Computed values

According to r2SCAN meta-GGA, MnAu14Sb [Amm2] has a total magnetic moment per atom of 0.00 μB/atom.
At the r2SCAN+rVV10 level, Ba7PSe5 [Cmcm] shows a total magnetic moment per atom of 0.00 μB/atom.
According to MVS, perovskite FeTiO3 [Pnma] (remark: not the ground state) has a total magnetic moment per atom of 0.80 μB/atom.
According to r2SCAN meta-GGA, barium nitride (BaN2) [No. 15] has a total magnetic moment per atom of 0.00 μB/atom.
At the HSE06 hybrid DFT level, a (001)-oriented surface of RbSmC2O6 [No. 15] (thickness t = 6.7 Å) shows a total magnetic moment per atom of 0.50 μB/atom.
At the r2SCAN meta-GGA level, intermetallic Ba2Mg6PdZn [No. 225] shows a total magnetic moment per atom of 0.18 μB/atom.
At the r2SCAN meta-GGA level, Ag2Sb2MnSe6 [No. 5] (C2 site ordering, fraction of unlike pairs = 44%) shows a total magnetic moment per atom of 0.35 μB/atom.
At the r2SCAN meta-GGA level, Heusler Co2MnSi [No. 225] shows a total magnetic moment per atom of 1.25 μB/atom. As measured, Co2MnSi (Fm-3m) has a saturation moment per atom of 1.25 μB (Heusler L2_1, low temperature magnetometry).
At the r2SCAN meta-GGA level, calcium aluminum hafnium oxide (CaAl2HfO6) [No. 88] shows a total magnetic moment per atom of 0.00 μB/atom.
At the r2SCAN+U level, radium manganese fluoride (RaMnF5) [No. 19] shows a total magnetic moment per atom of 0.57 μB/atom.
At the r2SCAN meta-GGA level, Li4PbCu3F12 [Im-3] shows a total magnetic moment per atom of 0.15 μB/atom.
According to r2SCAN meta-GGA, gadolinium tungsten oxide (Gd2W2O9) [No. 14] has a total magnetic moment per atom of 0.00 μB/atom.
At the r2SCAN+U+rVV10 level, NH4VBr3 [No. 173] shows a total magnetic moment per atom of 0.00 μB/atom.
At the HSE06 hybrid DFT level, intermetallic Mn3Pd2PtNi6 [No. 12] (remark: doubtful: the cell isn't fully relaxed) shows a total magnetic moment per atom of 1.53 μB/atom.
At the r2SCAN meta-GGA level, intermetallic ZrNi2Rh [No. 123] shows a total magnetic moment per atom of 0.15 μB/atom.
At the r2SCAN+U level, RbK4Pu3O12 [I4/m] shows a total magnetic moment per atom of 0.25 μB/atom.